Simulation summary

* Ga4B3P7 (R3m): PET-OMAD-S (machine-learned potential) lowest optical phonon at the zone centre (negative if imaginary) 51.90 cm⁻¹, mean lattice thermal conductivity at 300 K 31.90 W/(m K), lattice thermal conductivity across the c axis at 300 K 35.58 W/(m K), lattice thermal conductivity along the c axis at 300 K 24.54 W/(m K), mean lattice thermal conductivity at 300 K with a single isotope of each element 33.60 W/(m K)
* SrMgAu₂Si₂ (P-3m1): DFT-PBEsol lowest optical phonon at the zone centre (negative if imaginary) 60.24 cm⁻¹
* TaNbPt4 (P-3m1): PET-OMat-S (machine-learned potential) lowest optical phonon at the zone centre (negative if imaginary) -89.22 cm⁻¹
* η-Hf₃N₂: DFT-HSE06 lowest optical phonon at the zone centre (negative if imaginary) 98.46 cm⁻¹
* Pd₂AuAl (P4/mmm): SG4 lowest optical phonon at the zone centre (negative if imaginary) 94.92 cm⁻¹
* Li₅PTe (P4/mmm): DFT-r2SCAN lowest optical phonon at the zone centre (negative if imaginary) 58.67 cm⁻¹, mean electronic relative permittivity 5.990, long-wavelength refractive index (mean over directions) 2.447, birefringence (extraordinary less ordinary index) 0.033
* Mn5CoSi6 (Immm): SevenNet-0 (machine-learned potential) (remark: not the ground state) lowest optical phonon at the zone centre (negative if imaginary) 35.51 cm⁻¹
* Cd₂SnZnO₄ (Imm2): MACE-MPA-0 (machine-learned potential) lowest optical phonon at the zone centre (negative if imaginary) -55.19 cm⁻¹
* LiScSn₂O₆ (R3), uniaxial strain ∥ [0001]: +1.2%: PET-OMat-S (machine-learned potential) lowest optical phonon at the zone centre (negative if imaginary) 144.5 cm⁻¹
* TaRh₂ (Cmcm), -2.4% (010) biaxial strain: DFT-r2SCAN lowest optical phonon at the zone centre (negative if imaginary) 92.26 cm⁻¹
* LaRh₂Zn₃ (P6/mmm), under uniaxial strain of +2% in the [1-100] direction, other dimensions fixed: PET-MAD-S 1.6 (machine-learned potential) lowest optical phonon at the zone centre (negative if imaginary) 80.83 cm⁻¹
* Ag2SOH2 (Pmn21): DFT-PBEsol lowest optical phonon at the zone centre (negative if imaginary) 22.78 cm⁻¹
* Ca₂WTiO₆ (C2/m): PET-OMat-S (machine-learned potential) lowest optical phonon at the zone centre (negative if imaginary) -326.8 cm⁻¹
* Co2SbAsSe2 (P21): DFT-PBEsol lowest optical phonon at the zone centre (negative if imaginary) 109.4 cm⁻¹
* CaGd2InS (P4/mmm): DFT-PBEsol (remark: not the ground state) lowest optical phonon at the zone centre (negative if imaginary) 43.60 cm⁻¹
* Pb₂MgSnTe₄ (P4mm), constrained to the Pb₂CdSnTe₄ lattice: DFT-r2SCAN lowest optical phonon at the zone centre (negative if imaginary) -69.05 cm⁻¹
* Ti₄CoCu₃ (P4mm): MACE-MPA-0 (machine-learned potential) lowest optical phonon at the zone centre (negative if imaginary) 45.08 cm⁻¹
* wurtzite BeO (P6₃mc), strained +4.5% in shear between [1-100] and [11-20]: r2SCAN+D3(BJ)-ATM lowest optical phonon at the zone centre (negative if imaginary) 334.2 cm⁻¹, mean electronic relative permittivity 2.949, long-wavelength refractive index (mean over directions) 1.717 [lab value: unstrained BeO (alpha, P63mc): electronic permittivity = 3 (300 K, approximate); unstrained BeO (bromellite (wurtzite type), P63mc): refractive index = 1.719 (at 589 nm)]
* full-Heusler TiRu₂Ge, strained +5.4% in shear between [110] and [001]: PET-MAD-S 1.6 (machine-learned potential) lowest optical phonon at the zone centre (negative if imaginary) 173.9 cm⁻¹
* Cd₂HgZnSe₄ (Cm), +1.6% biaxial (001) strain at constant perpendicular cell length: DFT-PBEsol lowest optical phonon at the zone centre (negative if imaginary) 28.09 cm⁻¹
* wolframite-type MgWO₄ (P2/c), strained +3.38% in shear between [100] and [010]: r2SCAN+D3(BJ) lowest optical phonon at the zone centre (negative if imaginary) 101.4 cm⁻¹, mean electronic relative permittivity 4.106, long-wavelength refractive index (mean over directions) 2.026 [lab value: unstrained MgWO4 (P2/c): refractive index = 2.2027 (at 633 nm, greatest principal value, prism coupler)]
* SrNiYTaO₆ (F-43m): DFT-PBEsol lowest optical phonon at the zone centre (negative if imaginary) -283.0 cm⁻¹
* RbNaMnH₆ (F-43m): MACE-MPA-0 (machine-learned potential) lowest optical phonon at the zone centre (negative if imaginary) -324.2 cm⁻¹
* hexagonal La2O3 (P-3m1), +2% uniaxial strain along [11-20]: DFT-PBEsol lowest optical phonon at the zone centre (negative if imaginary) 103.7 cm⁻¹, mean electronic relative permittivity 4.875, long-wavelength refractive index (mean over directions) 2.208 [lab value: unstrained La2O3 (P-3m1): electronic permittivity = 4 (refractive index squared), refractive index = 2]
* BaLa₂Zn₂ (Cmmm): DFT-PBEsol lowest optical phonon at the zone centre (negative if imaginary) 40.24 cm⁻¹
* BaCu₂P₄ (Fddd), constrained to the BaAu₂P₄ lattice: DFT-r2SCAN lowest optical phonon at the zone centre (negative if imaginary) -26.24 cm⁻¹
* In2GaAlP4 (P3m1), at 4 GPa: DFT-PBEsol lowest optical phonon at the zone centre (negative if imaginary) 39.81 cm⁻¹
* Cd₆ZnS₇ (R3m): DFT-PBEsol lowest optical phonon at the zone centre (negative if imaginary) 23.24 cm⁻¹
* Hf₂AlN MAX phase: DFT-PBEsol lowest optical phonon at the zone centre (negative if imaginary) 58.62 cm⁻¹, resistivity from phonons at 300 K (in the basal plane) 16.68 μΩ cm, resistivity from phonons at 300 K (along c) 21.42 μΩ cm, electron-phonon coupling constant λ 0.300, electrons' mean free path at 300 K 9.080 nm
* Sr₂CuInO₃S (P4/nmm), +1.6% (001) biaxial strain: SevenNet-0 (machine-learned potential) lowest optical phonon at the zone centre (negative if imaginary) -80.49 cm⁻¹
* PbTe2 (Pa-3): DFT-r2SCAN lowest optical phonon at the zone centre (negative if imaginary) 18.31 cm⁻¹
* Cd₄ZnS₃Te₂ (R3m): SevenNet-0+D3(BJ) (machine-learned potential) lowest optical phonon at the zone centre (negative if imaginary) 16.49 cm⁻¹